Calculated properties

At the PBEsol+DMFT level, CrHfWN3 (space group P3m1, no. 156) (lattice fixed to that of CrTiWN3) shows a Sommerfeld coefficient of 9.018 mJ/(mol K²).

At the r²SCAN+U level, CrMoSiO6 (space group P4_2nm, no. 102) shows a S_vib(50 K) of 1.8 J/(mol K), a S_vib(100 K) of 15.3 J/(mol K), a S_vib(200 K) of 61.2 J/(mol K), a S_vib(298 K) of 111.6 J/(mol K), a S_vib(600 K) of 235.8 J/(mol K) and a S_vib(1000 K) of 342.9 J/(mol K).

At the r²SCAN level, vanadium(II) sulfide (VS) (space group P6_3/mmc, no. 194) shows a V(300 K) of 15.86 Å^3/atom, a density at 300 K of 4.35 g/cm³, a B_static of 96 GPa, a bulk modulus K at T = 0 K of 94 GPa, a bulk modulus K at T = 300 K of 92 GPa and a heat capacity at constant pressure (T = 300 K) of 44.8 J/(mol K). Measurements on VS (P63/mmc) find a volume of 14.21 Å³/atom (diffraction) and a density of 4.89 g/cm³ (hexagonal, theoretical density).

According to r²SCAN, Sc6SbTe2 (space group Pnma, no. 62) has an energy above hull (E_hull) of 0.0 meV/atom, a cohesive energy of 4.39 eV/atom, a total density of states (TDOS) at E_F of 0.70 per eV per atom, a Sommerfeld constant without mass enhancement of 14.76 mJ/(mol K²), a theoretical density of 5.00 g/cm³ and a SOC-corrected formation energy of -0.916 eV/atom.

According to r²SCAN, amorphous Co56Al19Ga14Zr11 (remark: a learned potential made the glass) has a S_vib(300 K) of 3.66 k_B per atom and an energy of zero-point motion of 36.5 meV/atom.

At the r²SCAN+rVV10 level, Cd2Sn2As3P (space group C2, no. 5) shows a constant-volume heat capacity at 50 K of 73.6 J/(mol K), a constant-volume heat capacity at 100 K of 131.2 J/(mol K), a constant-volume heat capacity at 200 K of 175.2 J/(mol K), a constant-volume heat capacity at 298 K of 188.0 J/(mol K), a constant-volume heat capacity at 600 K of 196.8 J/(mol K) and a constant-volume heat capacity at 1000 K of 198.4 J/(mol K).

According to r²SCAN+rVV10, Tl9ThTe6 (space group I4/m, no. 87) has an energy above hull (E_hull) of 20 meV/atom, a cohesive energy of 3.18 eV/atom, a total density of states (TDOS) at E_F of 0.41 per eV per atom, a Sommerfeld constant without mass enhancement of 15.7 mJ/(mol K²), a theoretical density of 8.96 g/cm³ and a SOC-corrected formation energy of -0.470 eV/atom.

At the r²SCAN+U level, ZnV3O7 (space group P-1, no. 2) shows a constant-volume heat capacity at 50 K of 28 J/(mol K), a constant-volume heat capacity at 100 K of 74 J/(mol K), a constant-volume heat capacity at 200 K of 155 J/(mol K), a constant-volume heat capacity at 298 K of 202 J/(mol K), a constant-volume heat capacity at 600 K of 252 J/(mol K) and a constant-volume heat capacity at 1000 K of 266 J/(mol K).

According to r²SCAN, TiSn2O6 (space group P4_2/mnm, no. 136) has a S_vib(50 K) of 6.3 J/(mol K), a S_vib(100 K) of 30.6 J/(mol K), a S_vib(200 K) of 94.5 J/(mol K), a S_vib(298 K) of 153.9 J/(mol K), a S_vib(600 K) of 286.2 J/(mol K) and a S_vib(1000 K) of 395.1 J/(mol K).

At the r²SCAN level, Ni2RuZnN (space group P4/mmm, no. 123) shows an energy above hull (E_hull) of 60 meV/atom, a cohesive energy of 4.45 eV/atom, a total density of states (TDOS) at E_F of 0.49 per eV per atom, a Sommerfeld constant without mass enhancement of 5.80 mJ/(mol K²) and a theoretical density of 8.89 g/cm³.

According to PBEsol+DMFT, NiZnSi (space group Imma, no. 74) (lattice fixed to that of NiZnGa) has a Sommerfeld coefficient of 3.888 mJ/(mol K²).

At the r²SCAN level, TaNbCrMn (space group P4mm, no. 99) shows an energy above hull (E_hull) of 96 meV/atom, a cohesive energy of 5.25 eV/atom, a total density of states (TDOS) at E_F of 0.46 per eV per atom, a Sommerfeld constant without mass enhancement of 4.40 mJ/(mol K²), a theoretical density of 10.9 g/cm³ and a SOC-corrected formation energy of 0.024 eV/atom.

According to PBEsol+DMFT, RuFe2ZnC (space group P4/mmm, no. 123) has a Sommerfeld coefficient of 80.10 mJ/(mol K²).

At the r²SCAN level, Ru2FeAl (space group P4/mmm, no. 123) shows an energy above hull (E_hull) of 8 meV/atom, a cohesive energy of 5.59 eV/atom, a total density of states (TDOS) at E_F of 0.66 per eV per atom, a Sommerfeld constant without mass enhancement of 6.16 mJ/(mol K²) and a theoretical density of 9.08 g/cm³.

According to r²SCAN, SrIr2In3 (space group Cmcm) has an energy above hull (E_hull) of 27 meV/atom, a cohesive energy of 4.27 eV/atom, a total density of states (TDOS) at E_F of 0.45 per eV per atom, a Sommerfeld constant without mass enhancement of 6.36 mJ/(mol K²), a theoretical density of 10.17 g/cm³ and a SOC-corrected formation energy of -0.383 eV/atom.

At the PBEsol+DMFT level, Co2GaGe (space group Fm-3m, no. 225) (+1.5% biaxial strain parallel to (001)) shows a Sommerfeld coefficient of 20.244 mJ/(mol K²).